DFT results

Task: estimate the DFT-r2SCAN result for Sc2CrAl3 (space group R-3m).
Answer: max. atomic-sphere spin moment ms 3.18 Bohr magnetons

Q: What does r²SCAN+U give for CeRaBr4 (space group C2/c, no. 15)?
A: The max. atomic-sphere spin moment ms is 1.35 Bohr magnetons.

Q: What does DFT-r2SCAN give for Np2LiRbS4 (space group Cmcm, no. 63)?
A: The max. atomic-sphere spin moment ms is 3.66 Bohr magnetons, the average spin splitting in the highest 1 eV of occupied states is 0.001 eV, the average spin splitting in the lowest 1 eV of unoccupied states is 0.003 eV and the relative energy of the lowest-lying non-altermagnetic spin structure (lowest altermagnet taken as zero) is -1.9 meV per magnetic atom.

Task: estimate the r²SCAN+rVV10 result for FeRbSe2 (space group C2/c, no. 15).
Answer: max. atomic-sphere spin moment ms 3.34 Bohr magnetons
When it is measured, the ordered moment is 2.66 μB (for Fe, by neutron diffraction).

Task: estimate the r²SCAN+rVV10 result for FeCsS2 (space group Immm, no. 71).
Answer: max. atomic-sphere spin moment ms 3.24 Bohr magnetons

Task: estimate the DFT-r2SCAN result for Ga3MnCa (space group I-4m2, no. 119).
Answer: max. atomic-sphere spin moment ms 3.84 Bohr magnetons

Task: estimate the DFT-r2SCAN result for Mn4SrSb12 (space group Im-3, no. 204).
Answer: max. atomic-sphere spin moment ms 3.66 Bohr magnetons and relative energy of the lowest-lying non-altermagnetic spin structure (lowest altermagnet taken as zero) -45 meV per magnetic atom

Q: What does r²SCAN+U give for BaFe(PO4)F2 (space group P21/c)?
A: The max. atomic-sphere spin moment ms is 4.05 Bohr magnetons and the relative energy of the lowest-lying non-altermagnetic spin structure (lowest altermagnet taken as zero) is -1.0 meV per magnetic atom.

Q: What does r²SCAN+U give for CrRb3F7 (space group P4/mbm, no. 127)?
A: The max. atomic-sphere spin moment ms is 1.62 Bohr magnetons, the average spin splitting in the highest 1 eV of occupied states is 0.006 eV, the average spin splitting in the lowest 1 eV of unoccupied states is 0.002 eV and the relative energy of the lowest-lying non-altermagnetic spin structure (lowest altermagnet taken as zero) is 0.0 meV per magnetic atom.

Task: estimate the r²SCAN+U+rVV10 result for Mn3MgI8 (space group R-3m, no. 166).
Answer: max. atomic-sphere spin moment ms 4.63 Bohr magnetons

Task: estimate the DFT-r2SCAN result for Zn3Co (space group I4/mmm, no. 139).
Answer: max. atomic-sphere spin moment ms 1.36 Bohr magnetons

Task: estimate the DFT-r2SCAN result for Ga8MnY2 (space group P4/mmm, no. 123).
Answer: max. atomic-sphere spin moment ms 2.96 Bohr magnetons

Task: estimate the r²SCAN+U result for U2Cs2O5F2 (space group C2/m, no. 12).
Answer: max. atomic-sphere spin moment ms 0.81 Bohr magnetons

Q: What does r²SCAN+U give for orthorhombic Tl-2201 (space group Cmce, no. 64)?
A: The max. atomic-sphere spin moment ms is 0.56 Bohr magnetons, the average spin splitting in the highest 1 eV of occupied states is 0.000 eV, the average spin splitting in the lowest 1 eV of unoccupied states is 0.00 eV and the relative energy of the lowest-lying non-altermagnetic spin structure (lowest altermagnet taken as zero) is 0.0 meV per magnetic atom.

Task: estimate the r²SCAN+rVV10 result for ReBr2Cl2 (space group C2/m, no. 12).
Answer: max. atomic-sphere spin moment ms 1.05 Bohr magnetons

Q: What does DFT-r2SCAN give for RhFeTi2Sb2 (space group R3m, no. 160)?
A: The max. atomic-sphere spin moment ms is 1.93 Bohr magnetons.

Task: estimate the r²SCAN+rVV10 result for U2La5S12 (space group C2/m, no. 12).
Answer: max. atomic-sphere spin moment ms 1.53 Bohr magnetons

Q: What does DFT-r2SCAN give for V2IrTe6 (space group C2/m, no. 12)?
A: The max. atomic-sphere spin moment ms is 1.91 Bohr magnetons.

Q: What does DFT-r2SCAN give for Fe4ScSb12 (space group Im-3, no. 204)?
A: The max. atomic-sphere spin moment ms is 1.39 Bohr magnetons and the relative energy of the lowest-lying non-altermagnetic spin structure (lowest altermagnet taken as zero) is -7.4 meV per magnetic atom.

Task: estimate the DFT-r2SCAN result for PdCoSc4 (space group C2/c, no. 15).
Answer: max. atomic-sphere spin moment ms 0.50 Bohr magnetons

Task: estimate the DFT-r2SCAN result for Au3Cr (space group P63/mmc, no. 194).
Answer: max. atomic-sphere spin moment ms 3.86 Bohr magnetons

Q: What does DFT-r2SCAN give for V2CrZn (space group P4/mmm)?
A: The max. atomic-sphere spin moment ms is 0.62 Bohr magnetons.

Task: estimate the r²SCAN+U result for ZnCu2B2O6 (space group P21/c, no. 14).
Answer: max. atomic-sphere spin moment ms 0.71 Bohr magnetons and relative energy of the lowest-lying non-altermagnetic spin structure (lowest altermagnet taken as zero) -3.3 meV per magnetic atom

Task: estimate the r²SCAN+rVV10 result for CeAgBr6 (space group P-1).
Answer: max. atomic-sphere spin moment ms 0.19 Bohr magnetons

Task: estimate the r²SCAN+U result for SrFeTiP3O12 (space group R3c, no. 161).
Answer: max. atomic-sphere spin moment ms 4.05 Bohr magnetons, average spin splitting in the highest 1 eV of occupied states 0.008 eV, average spin splitting in the lowest 1 eV of unoccupied states 0.004 eV and relative energy of the lowest-lying non-altermagnetic spin structure (lowest altermagnet taken as zero) 6.3 meV per magnetic atom

Task: estimate the r²SCAN+U+rVV10 result for cobalt dioxide (CoO2) (space group C2/m, no. 12).
Answer: max. atomic-sphere spin moment ms 1.04 Bohr magnetons

Task: estimate the DFT-r2SCAN result for NpCu2Sr2S5 (space group C2/m, no. 12).
Answer: max. atomic-sphere spin moment ms 3.00 Bohr magnetons

Q: What does DFT-r2SCAN give for Cd3FeY10 (space group P63/mmc, no. 194)?
A: The max. atomic-sphere spin moment ms is 1.93 Bohr magnetons.

Task: estimate the DFT-r2SCAN result for IrUGe2 (space group Immm, no. 71).
Answer: max. atomic-sphere spin moment ms 2.44 Bohr magnetons

Q: What does r²SCAN+U give for PuRbO3 (space group Pm-3m, no. 221)?
A: The max. atomic-sphere spin moment ms is 2.81 Bohr magnetons.

Q: What does DFT-r2SCAN give for Ir2Co (space group P-3m1, no. 164)?
A: The max. atomic-sphere spin moment ms is 2.00 Bohr magnetons.

Q: What does r²SCAN+rVV10 give for rhodium tetrafluoride (RhF4) (space group P21/c, no. 14)?
A: The max. atomic-sphere spin moment ms is 0.48 Bohr magnetons and the relative energy of the lowest-lying non-altermagnetic spin structure (lowest altermagnet taken as zero) is -4.2 meV per magnetic atom.